compound  symmetry  case  functional  remark  result  experimental value
CsRbAu$_{2}$Te$_{2}$Se$_{4}$  C2  -0.5% strain applied along the [100] axis  DFT-PBEsol  -  lowest zone-center optical phonon frequency (negative if imaginary) 19.68 1/cm  -
Pt$_{3}$Al  Fm$\bar{3}$m  -  DFT-r2SCAN  -  lowest zone-center optical phonon frequency (negative if imaginary) 72.02 1/cm  -
K$_{2}$CoF$_{2}$Br$_{2}$  C2/m  (001) biaxial strain, ε = -1%  DFT-HSE06  -  lowest zone-center optical phonon frequency (negative if imaginary) 67.28 1/cm  -
PdPt$_{3}$Zn$_{4}$  P4/mmm  -  HISS  -  lowest zone-center optical phonon frequency (negative if imaginary) 55.13 1/cm  -
YAgGe  P63mc  -  MACE-MPA-0 (machine-learned potential)  -  lowest zone-center optical phonon frequency (negative if imaginary) 89.67 1/cm  -
Ga2Al2As3Sb  Cmm2  +1% uniaxial strain along [010]  DFT-PBEsol  -  lowest zone-center optical phonon frequency (negative if imaginary) 63.97 1/cm  -
La$_{6}$MoO$_{12}$  R$\bar{3}$  -  DFT-r2SCAN  -  lowest zone-center optical phonon frequency (negative if imaginary) 83.94 1/cm; mean clamped-ion dielectric constant 4.581; directionally averaged long-wavelength refractive index 2.140; optical birefringence (extraordinary minus ordinary) -0.070  -
PdGeTe$_{4}$  P2/m  -  optPBE-vdW  -  lowest zone-center optical phonon frequency (negative if imaginary) 58.42 1/cm  -
Cr$_{3}$Si  Pm$\bar{3}$n  (110) biaxial strain, ε = -1.2%  DFT-HSE06  -  lowest zone-center optical phonon frequency (negative if imaginary) 225.7 1/cm  -
Ba$_{2}$Pt$_{3}$  R$\bar{3}$m  -  DFT-PBEsol  -  lowest zone-center optical phonon frequency (negative if imaginary) 44.20 1/cm  -
SBr  Aea2  external pressure of 2 GPa  r2SCAN+D3(BJ)  -  lowest zone-center optical phonon frequency (negative if imaginary) 39.87 1/cm  -
MgSnO$_{3}$  P2$_{1}$/m  -0.8% strain applied along the [010] axis  DFT-r2SCAN  -  lowest zone-center optical phonon frequency (negative if imaginary) 93.37 1/cm  -
Ag$_{15}$P$_{4}$S$_{16}$Cl$_{3}$  I$\bar{4}$3d  (110) biaxial strain, ε = -1.5%  DFT-PBEsol  -  lowest zone-center optical phonon frequency (negative if imaginary) 10.66 1/cm  -
TiIn$_{3}$  I4/mmm  -  WC  -  lowest zone-center optical phonon frequency (negative if imaginary) 81.66 1/cm  -
In2BiSbSe4Te2  Cm  -  rVV10  -  lowest zone-center optical phonon frequency (negative if imaginary) 34.50 1/cm  -
In2Ga3As4Sb  Cm  -  DFT-r2SCAN  -  lowest zone-center optical phonon frequency (negative if imaginary) 50.98 1/cm  -
Mg3CdS4  R-3m  -  DFT-r2SCAN  -  lowest zone-center optical phonon frequency (negative if imaginary) 82.44 1/cm; mean clamped-ion dielectric constant 5.473; directionally averaged long-wavelength refractive index 2.339; optical birefringence (extraordinary minus ordinary) -0.002  -
BeAg₂TiSe₄  #121  on the lattice of BeAg2TiS4  r2SCAN+D3(BJ)  -  lowest zone-center optical phonon frequency (negative if imaginary) -43.77 1/cm  -
Cu2ZnSnS3Se  P1  -  DFT-r2SCAN  -  lowest zone-center optical phonon frequency (negative if imaginary) 70.42 1/cm  -
ZrTiNi2Ge4  P4mm  at 10 GPa  DFT-HSE06  -  lowest zone-center optical phonon frequency (negative if imaginary) 107.2 1/cm  -
Au2GeSiS4  Fmm2  -  DFT-r2SCAN  -  lowest zone-center optical phonon frequency (negative if imaginary) -27.98 1/cm  -
Zn$_{3}$S$_{2}$Se  Imm2  -  PET-MAD-S 1.6 (machine-learned potential)  -  lowest zone-center optical phonon frequency (negative if imaginary) 79.13 1/cm; direction-averaged lattice contribution to the thermal conductivity at room temperature 21.02 W/mK; average lattice thermal conductivity of the isotopically pure crystal at room temperature 22.36 W/mK  -
SeS  P1  (010) biaxial strain, ε = +1.5%  r2SCAN+D3(BJ)  doubtful: it relaxed to a cell whose proportions differ from the given one's by over 8%  lowest zone-center optical phonon frequency (negative if imaginary) 65.22 1/cm  -
YCuGa$_{5}$  P4/mmm  -  DFT-HSE06  -  lowest zone-center optical phonon frequency (negative if imaginary) 71.25 1/cm  -
GaN  -  (11$\bar{2}$0) biaxial strain, ε = +1%  DFT-r2SCAN  -  lowest zone-center optical phonon frequency (negative if imaginary) 142.0 1/cm; mean clamped-ion dielectric constant 5.500; direction-averaged lattice contribution to the thermal conductivity at room temperature 205.5 W/mK; 300 K lattice thermal conductivity (LTC) transverse to the c axis 208.0 W/mK; phonon thermal conductivity along the c-axis at room temperature 200.6 W/mK; average lattice thermal conductivity of the isotopically pure crystal at room temperature 280.5 W/mK  GaN (P63mc): thermal conductivity = 2 W/(cm K) (single crystal, 1e+18 carriers per cm³, in the basal plane, 298 K, n-type, laser flash); unstrained GaN (P63mc): electronic permittivity = 5.35, thermal conductivity = 200 W/(m K) (along c); unstrained GaN (wurtzite, P63mc): thermal conductivity = 2 W/(cm K)
BiSb$_{3}$STe$_{5}$  Pm  -  rVV10  doubtful: differences from other cells or methods may come from unequal k-meshes, smearings or other settings  lowest zone-center optical phonon frequency (negative if imaginary) 32.43 1/cm  -
Si$_{7}$C  Cm  -  GFN1-xTB (tight binding)  -  lowest zone-center optical phonon frequency (negative if imaginary) 99.78 1/cm  -
2H-WSe$_{2}$  -  -  r2SCAN+D3(BJ)  -  lowest zone-center optical phonon frequency (negative if imaginary) 22.63 1/cm; direction-averaged lattice contribution to the thermal conductivity at room temperature 39.96 W/mK; 300 K lattice thermal conductivity (LTC) transverse to the c axis 58.36 W/mK; phonon thermal conductivity along the c-axis at room temperature 3.167 W/mK; average lattice thermal conductivity of the isotopically pure crystal at room temperature 43.05 W/mK  thermal conductivity = 40 W/(m K) (in the basal plane, 295 K, time-domain thermoreflectance), thermal conductivity = 2.2 W/(m K) (along c, 295 K, time-domain thermoreflectance)
NaInSTe  Cc  at the lattice parameters of NaGaSTe  DFT-r2SCAN  -  lowest zone-center optical phonon frequency (negative if imaginary) 30.74 1/cm; mean clamped-ion dielectric constant 5.412; directionally averaged long-wavelength refractive index 2.326  -
BaSiF$_{6}$  Fm$\bar{3}$m  -  DFT (LDA)  -  lowest zone-center optical phonon frequency (negative if imaginary) -27.99 1/cm; mean clamped-ion dielectric constant 1.850; directionally averaged long-wavelength refractive index 1.360; optical birefringence (extraordinary minus ordinary) 0.000  -
La$_{3}$O$_{4}$At  P4/mmm  -  DFT-r2SCAN  -  lowest zone-center optical phonon frequency (negative if imaginary) 35.52 1/cm; mean clamped-ion dielectric constant 4.597; directionally averaged long-wavelength refractive index 2.144; optical birefringence (extraordinary minus ordinary) -0.167  -
RaSrSTe  R3m  -  optPBE-vdW  -  lowest zone-center optical phonon frequency (negative if imaginary) 66.01 1/cm  -